[r2SCAN] PbTiSiO₅ [C2/c]: energy above the convex hull = 20 meV/atom, cohesive energy = 6.01 eV per atom, D_calc = 6.06 g/cm3, spin-orbit-corrected formation energy per atom = -2.667 eV per atom
[r²SCAN+rVV10] P2₁/c As₂Se₃(010)/P6₂22 CrSi₂(101̄0): shortest distance across the interface = 2.41 angstrom
[r²SCAN+U] Fe10O11 [P-1]: energy above the convex hull = 51 meV/atom, D_calc = 5.62 g/cm3
[r2SCAN] LaAsP₄ [P2₁/m]: static relative permittivity = 14.1
[r²SCAN+rVV10] RbSrZnCl₅ [C2/c]: average Rb Bader charge = 0.88 e, average Sr Bader charge = 1.63 e, average Zn Bader charge = 1.19 e, average Cl Bader charge = -0.74 e
[r²SCAN+rVV10] Rb₂CeScSe₄ [P2/m]: number of electrons in occupied 4p states per Se atom = 4.9, occupied Se 4p band center relative to the valence band maximum = -2.95 eV
[PBEsol] pyrite-type SiN₂, under biaxial strain of -1.2% in the (001) plane: strain energy per atom = 5.704 meV/atom, avg. in-plane stress (+ = tension) = -10.72 GPa
[r²SCAN+rVV10] P4₂/nmc Nb₄O₅(201)/P3̄m1 MgAl₂C₂(0001) (remark: this method failed a lab check: work of separation): work per unit area to separate the interface into two free surfaces = 2.72 J/m²
[r²SCAN+rVV10] Im-3m K(110) on Fm-3m TaN(100), fit 2: work per unit area to separate the interface into two free surfaces = 0.567 J/m², shortest distance across the interface = 2.82 angstrom, work function difference (K minus TaN) = -0.589 eV
[r2SCAN] TiAg₄Al [Cmmm]: formation energy = -0.02 eV per atom
[r²SCAN with HSE06 band edges] B4C [Cm], F on C's site, site 2a at 0.82 0 0.7 (remark: further charges may be stable): ZPL (e⁻ capture at q = +1) = 1.94 eV, E_rel (e⁻ capture at q = +1) = 1.31 eV, average phonon energy ⟨ħω⟩ for electron trapping at a defect of charge +1 = 39 meV, Huang–Rhys factor S (lower bound, electron capture, q = +1) = 33.3, classical electron capture barrier ΔEb (initial charge +1) = 0.08 eV
[r2SCAN] MoFe₂Ru₃ [R3̄m], (101̄1) facet: work function Φ = 4.57 eV
[r2SCAN] Hf₂Rh [Fd3̄m], Sc_Hf defect (6-fold site), substitution level 1/16: substitution energy = 0.01 eV
[PBEsol] Cu2FeSiS4 [Pmn21], spins 90° spiral: maximum site-projected spin moment = 3.027 μ_B [experiment: Cu2FeSiS4 (Pmn21): ordered moment = 2.9 μB (for Fe, 2 K, neutron powder diffraction)]
[r²SCAN + spin-orbit coupling] half-Heusler DyNiSb, p-type conduction (remark: The undoped crystal's own electrons and holes change the coefficient by 10 μV/K or more up to 10¹⁹ per cm³ at 600 K and up to 10²⁰ at 900 K, and the second set's often at heavier doping and lower temperature too. Those values hang on the gap, and on giving electrons and holes the same relaxation time. In the DFT code and without spin-orbit coupling, HSE06 gives these bands a gap of 0.45 eV): peak τ-scaled power factor σS²/τ at 300 K = 9.9 ×10¹⁰ W/(m K² s), peak τ-scaled power factor σS²/τ at 600 K = 28 ×10¹⁰ W/(m K² s), peak τ-scaled power factor σS²/τ at 900 K = 49 ×10¹⁰ W/(m K² s)
[r²SCAN+U+rVV10 shifted to the HSE06 gap] CrH₂F₂ [C2/m]: static index of refraction (electronic only) = 1.44, high-frequency dielectric constant = 2.09, real part of the complex refractive index at 589 nm = 1.45, long-wavelength birefringence = 0.046, birefringence at 589 nm = 0.047, Abbe coefficient = 63
[r2SCAN] ruthenium [R3̄m]: resistivity × MFP, worst axis = 9.69 ×10⁻¹⁶ Ω m²
[r2SCAN] PdPt₄Ag [P4/mmm]: C11 = 334 GPa, C12 = 142 GPa, C13 = 185 GPa, C33 = 252 GPa, C44 = 66.3 GPa
[r²SCAN+rVV10 with HSE06 band edges] Cmc2₁ Zn₂PN₃(100)/R3m InGaZnO₄(112̄0): Ev(Zn₂PN₃) - Ev(InGaZnO₄) = 1.36 eV, Ec(Zn₂PN₃) - Ec(InGaZnO₄) = 2.58 eV
[r2SCAN] CaScZn₂ [P4/mmm]: number of electrons in occupied 3d states per Sc atom = 2.2, centroid of the occupied Sc 3d PDOS (EF = 0) = -1.48 eV, number of electrons in occupied 3d states per Zn atom = 10, centroid of the occupied Zn 3d PDOS (EF = 0) = -7.20 eV
[r2SCAN] Li2BaGa2Ge2 [R-3m]: calculated bandgap = 0.00 eV
[r2SCAN] LaMg2NbN4 [Pmn21], (110) surface, ending in La over N: displacement of surface lanthanum atoms away from the middle of the slab = 0.13 angstrom
[r²SCAN+rVV10] tetragonal molybdenum digermanide, without spin polarization: average volume per atom = 14.9 A^3/atom [experiment: MoGe2 (Pnma): volume = 15.65 Å³/atom (diffraction)]
[r2SCAN] Ti5B6 [Cmmm]: axial thermal expansivity (1/a)(da/dT) at 300 K = 4.9 ppm/K, axial thermal expansivity (1/b)(db/dT) at 300 K = 6.5 ppm/K, coefficient of thermal expansion (CTE) in the c direction at 300 K = 6.0 ppm/K
[r2SCAN] FeCo₂ [P3̄m1]: formation energy = -0.13 eV per atom
[HSE06] Ge2SbS3 [P21/m]: calculated band gap including spin-orbit coupling = 0.00 eV
[r²SCAN + spin-orbit coupling] Mg₂TiTa₂N₆ [C2/m] (remark: The undoped crystal's own electrons and holes change the coefficient by 10 μV/K or more up to 10¹⁸ per cm³ at 900 K, and the second set's often at heavier doping and lower temperature too. Those values hang on the gap, and on giving electrons and holes the same relaxation time. r2SCAN usually makes a gap too narrow. HSE06 gives these bands a gap of 1.65 eV): Seebeck coefficient S of the undoped material at 600 K = 18 uV/K, Seebeck coefficient S of the undoped material at 900 K = -6 uV/K
[r2SCAN] La₃NiFeS₇ [P6₃]: Néel transition temperature = 124 K, Curie–Weiss temperature = -126 K, maximum spin wave speed c_max = 11 km s⁻¹
[GW (G0W0@r²SCAN)] Al3BAsP3 [Cm]: calculated bandgap = 2.01 eV
[HSEsol] yttrium orthovanadate [I4₁/amd]: static relative permittivity = 10.8 [experiment: static permittivity = 9.9 (polycrystal, microwave dielectric measurement)]
[SOGGA] YPt2Al3 [P6/mmm]: electronic density of states near the Fermi level (within about 0.2 eV) = 0.405 states/eV per atom, directionally averaged bare plasma frequency = 5.116 eV, basal-plane Drude plasma energy ħω_p = 4.783 eV, free-carrier plasma energy in the c direction = 5.723 eV, directionally averaged resistivity–mean free path product = 13.60 10⁻¹⁶ Ω m², in-plane ρλ product = 13.44 10⁻¹⁶ Ω m²
[r2SCAN] LaMg₃Rh₈ [R3m]: real part of the dielectric constant at a wavelength of 633 nm = -14, imaginary part of the dielectric function at 633 nm = 21